First-principles data

DFT-r2SCAN gives cubic Nd₃Rh₄Sn₁₃ (Pm3̄n) (remark: 4f levels left out) an energy above the convex hull of 0.0 meV/atom, a total DOS at the Fermi energy of 0.31 per eV per atom, a band value of the electronic specific heat coefficient of 14.6 mJ/(mol K²), a theoretical density of 8.56 g/cm3 and a spin-orbit-corrected formation energy per atom of -0.576 eV per atom.

DFT-r2SCAN gives HfTiMoAl (P4mm) an energy above the convex hull of 14 meV/atom, an energy of cohesion of 5.39 eV per atom, a total DOS at the Fermi energy of 0.54 per eV per atom, a band value of the electronic specific heat coefficient of 5.12 mJ/(mol K²), a theoretical density of 8.35 g/cm3 and a spin-orbit-corrected formation energy per atom of -0.329 eV per atom.

DFT-r2SCAN predicts that monoclinic Zr₄Fe₂In₅ (P2/m) has an energy above the convex hull of 42 meV/atom, an energy of cohesion of 4.32 eV per atom, a total DOS at the Fermi energy of 0.46 per eV per atom, a band value of the electronic specific heat coefficient of 11.9 mJ/(mol K²) and a theoretical density of 7.71 g/cm3.

DFT-r2SCAN predicts that RuPdAl2 (Fm-3m) has an energy above the convex hull of 56 meV/atom, an energy of cohesion of 5.24 eV per atom, a total DOS at the Fermi energy of 0.36 per eV per atom, a band value of the electronic specific heat coefficient of 3.36 mJ/(mol K²) and a theoretical density of 8.02 g/cm3.

DFT-r2SCAN predicts that trigonal PbGeSbO₆ (P3̄1c) has an energy above the convex hull of 54 meV/atom, an energy of cohesion of 4.41 eV per atom, a total DOS at the Fermi energy of 0.24 per eV per atom, a band value of the electronic specific heat coefficient of 5.04 mJ/(mol K²), a theoretical density of 7.26 g/cm3 and a spin-orbit-corrected formation energy per atom of -1.453 eV per atom.

DFT-r2SCAN gives orthorhombic YAu₆In (Pmm2) an energy above the convex hull of 41 meV/atom, an energy of cohesion of 3.80 eV per atom, a total DOS at the Fermi energy of 0.32 per eV per atom, a band value of the electronic specific heat coefficient of 6.08 mJ/(mol K²), a theoretical density of 15.1 g/cm3 and a spin-orbit-corrected formation energy per atom of -0.421 eV per atom.

DFT-r2SCAN predicts that FeSi-type PtGa has an energy above the convex hull of 32 meV/atom, an energy of cohesion of 4.94 eV per atom, a total DOS at the Fermi energy of 0.21 per eV per atom, a band value of the electronic specific heat coefficient of 1.00 mJ/(mol K²), a theoretical density of 14.78 g/cm3 and a spin-orbit-corrected formation energy per atom of -0.640 eV per atom. Experiment gives PtGa (P213) a formation enthalpy of -114.6 kJ/mol, or -0.5939 eV/atom (298 K, direct synthesis calorimetry).

DFT-r2SCAN predicts that Ba5Zn (C2/m) has an energy above the convex hull of 24 meV/atom, an energy of cohesion of 2.00 eV per atom, a total DOS at the Fermi energy of 1.00 per eV per atom, a band value of the electronic specific heat coefficient of 14.16 mJ/(mol K²) and a theoretical density of 3.81 g/cm3.